DD-RSH-CAM run on Sr3P14 [P21/c], O on P's site, site 4e at 0.25 0.0 0.68 finished: transition level above valence band (-2/-3) = 2.30 eV, transition level below conduction band (-2/-3) = 0.45 eV
r2SCAN run on Ac(CN2)I [P21/m] finished: electron mass (at 18° from a) = 0.66 m_e, electron mass (at 18° from the normal to the ab plane) = 1.5 m_e, electron mass (along b) = 4.9 m_e
r2SCAN with HSE06 band edges run on LaInS3 [Pnma], S_In center (remark: further charges may be stable) finished: zero phonon line (electron capture at charge +2) = 1.62 eV, relaxation energy (electron capture at charge +2) = 0.27 eV, mean phonon energy (electron capture at charge +2) = 27 meV, classical barrier to nonradiative capture (electron capture at charge +2) = 1.66 eV, emission peak if radiative (electron capture at charge +2) = 1.34 eV, emission width at 300 K (electron capture at charge +2) = 0.29 eV
HSE06 + SOC run on SrCaZnAs2 [Cmc21], holes finished: Seebeck coefficient at 300 K (doping 1e+18 per cm³) = 395 μV/K, Seebeck coefficient at 300 K (doping 1e+19 per cm³) = 211 μV/K, Seebeck coefficient at 300 K (doping 1e+20 per cm³) = 90 μV/K, Seebeck coefficient at 300 K (doping 1e+21 per cm³) = 33 μV/K
r2SCAN+rVV10 run on TiSb2 [I4/mcm] finished: bulk modulus = 98 GPa; vs observed: bulk modulus 91 GPa (CuAl2-type, resonant ultrasound spectroscopy)
r2SCAN run on BaZrSi2O7 [P21/c], at 600 K finished: lattice thermal conductivity = 1.9 W/(m K), isotopically pure lattice thermal conductivity = 1.9 W/(m K), lattice thermal conductivity in 100 nm grains = 1.6 W/(m K), lattice thermal diffusivity = 0.72 mm²/s, isochoric heat capacity = 2.60 MJ/(m³ K), heat capacity weighted anharmonic linewidth percent of frequency = 3.3
r2SCAN+rVV10 run on Sr4Bi2O (101) surface [I4/mmm], outermost layer SrO, subsurface Sr, from the bulk band edges finished: surface electron affinity = 1.05 eV
r2SCAN+rVV10 with HSE06 band edges run on ThNI [P4/nmm], O_N center, in the growth that favours it most finished: formation energy with Fermi level in mid gap = -1.44 eV